Computed values

When monoclinic sodium tetrafluoroberyllate in No. 14 is calculated with r2SCAN (remark: without LO-TO splitting), the highest zone-center phonon is 917 cm⁻¹.
We ran r2SCAN on monoclinic RbWO3F in No. 8 and found that its volume is 16.0 Å³ per atom.
As measured, Ta2Si (I4/mcm) at ambient pressure has a resistivity of 124 μΩ cm (293 K). When tetragonal ditantalum silicide in No. 140 (at a pressure of 8 GPa) is calculated with PBEsol, the phonon-limited resistivity at 300 K is 33.9 μΩ cm.
We ran r²SCAN+D4 on monoclinic Al(SeH)Se in No. 6 and found that its formation energy is -0.62 eV per atom.
When a 2D sheet of monoclinic InGa3Se2S2 in No. 6 (number of layers: 2) is calculated with PBE+D3(BJ), the cleavage energy is 0.29 J/m².
When cubic lithium iodide in No. 225 ((001) biaxial strain, ε = -0.75%) is calculated with PBEsol, the lowest optical phonon at the zone centre (negative if imaginary) is 149.7 cm⁻¹.
When monoclinic Li3Cu4Se4 in No. 12 is calculated with r²SCAN+rVV10, the energy above competing phases is 20 meV/atom and the states at Fermi level is 0.32 per eV per atom.
When monoclinic sodium carbonate in No. 12 (+3% strain along the [001] axis, no transverse cell relaxation) is calculated with mBJ (remark: doubtful), the hole mass (harmonic mean over directions) is 4.029 m_e.
When orthorhombic Li2BaCdAs2 in No. 26 is calculated with r2SCAN, the magnetic moment is 0.00 μB per atom.
We ran r²SCAN+rVV10 on tetragonal BaGa2Te4 in No. 82 and found that its hole mass in the heaviest direction is 2.09 mₑ, its holes' distance to the next band at their edge is 0.25 eV, its electrons' least distance to the next band, among the states near their edge is 0.05 eV and its holes' least distance to the next band, among the states near their edge is 0.18 eV.
We ran r2SCAN on BeWO4 in F-43m and found that its density is 3.550 g/cm³, its mean distance to the nearest neighbour is 1.642 Å, its lattice constant a is 7.833 Å and its mean distance from the W site to its 4 nearest neighbours is 1.777 Å.
When rhombohedral ZnZr(BO3)2 in No. 148 is calculated with r2SCAN, the calculated least direct gap is 4.58 eV.
We ran LDA on rock-salt SrTe in Fm-3m and found that its longitudinal speed of sound in a polycrystal is 3.714 km/s, its transverse speed of sound in a polycrystal is 2.145 km/s and its elastic Debye temperature is 216.8 K.
When Pt2Cu3 in P-3m1 is calculated with PBEsol, the formation energy is 0.16 eV per atom.
When tetragonal LiHfPS in No. 129 is calculated with r²SCAN+rVV10, the formation energy is -1.32 eV per atom.
When rhombohedral rubidium hexafluoroantimonate in No. 148 is calculated with r²SCAN+rVV10, the formation energy is -2.83 eV per atom.
When BeTe (F-43m) is measured, the C11 is 89 GPa (film, Raman frequencies of folded acoustic phonons). When BeTe in F-43m (at 4 GPa) is calculated with PET-OMAD-S (machine-learned potential), the shear modulus (Hill average) is 40.75 GPa, the Young's modulus (Hill average) is 103.3 GPa, the elastic constant C11 is 111.3 GPa, the elastic constant C12 is 55.65 GPa, the elastic constant C44 is 52.59 GPa and the Poisson's ratio (Hill average) is 0.268.
When tetragonal Co3Cu2Be2Al2 in No. 139 is calculated with r2SCAN (remark: the magnetic order is undecided), the largest atomic moment is 0.35 μB, the magnetisation is 0.00 T, the size of the spin polarisation at Fermi level is 0.0 % and the lead of parallel spins over the best other order is -2 meV per magnetic atom.
We ran PBE on Pt5P2 in C2/c (no spin) and found that its volume is 16.2 Å³ per atom.
We ran GFN1-xTB (tight binding) on zinc-blende SiGe in F-43m (-0.8% biaxial strain in the (001) plane) and found that its energy relative to the unstrained cell is 1.115 meV/atom and its mean in-plane stress, positive in tension is -0.962 GPa.
We ran r2SCAN on trigonal NiCdSb2 in No. 164 (spin-unpolarized) and found that its bulk modulus is 75 GPa.
We ran r2SCAN on rhombohedral BaCaP2 in No. 166 and found that its formation energy is -0.84 eV per atom.
As measured, MgTe (F-43m) has a band gap of 3.67 eV (2 K). When MgTe in F-43m is calculated with PBEsol, the calculated band gap is 2.36 eV.
We ran PBE on hexagonal Sc3Zr2Sn3B in No. 193 and found that its density is 6.00 g/cm³, its energy above competing phases is 137 meV/atom, its cohesive energy is 5.08 eV/atom and its states at Fermi level is 0.82 per eV per atom.
We ran r2SCAN on cubic Ni4CdBi in No. 216 and found that its density is 10.80 g/cm³, its energy above competing phases is 193 meV/atom, its cohesive energy is 3.47 eV/atom and its states at Fermi level is 0.84 per eV per atom.
We ran PBEsol on B2 YCu and found that its volume is 20.1 Å³ per atom.
When trigonal YZr5C2N in No. 156 is calculated with rev-vdW-DF2, the volume is 17.4 Å³ per atom.
When tetragonal Mg2Pt3Al in No. 123 is calculated with PBE, the calculated band gap is 0.00 eV.
We ran r²SCAN, averaged at 300 K on HgBr2 in Cmc21 and found that its mean hole mass is 1.87 mₑ.
We ran PBEsol on trigonal Hf2VN3 in No. 164 (remark: doubtful) and found that its volume is 10.4 Å³ per atom.
In the lab, Na (Im-3m) shows a plasma energy of 5.7 eV (by fitting optical data). We ran PBEsol on Na in Im-3m and found that its density of states within about 0.2 eV of the Fermi level is 0.458 states/eV per atom, its mean Fermi velocity is 10.70 10⁵ m/s, its Drude plasma energy (mean over directions) is 6.037 eV and its resistivity times mean free path, ρλ (mean over directions) is 13.94 10⁻¹⁶ Ω m².
We ran PBE on D019 ZrNi3 and found that its calculated band gap is 0.00 eV.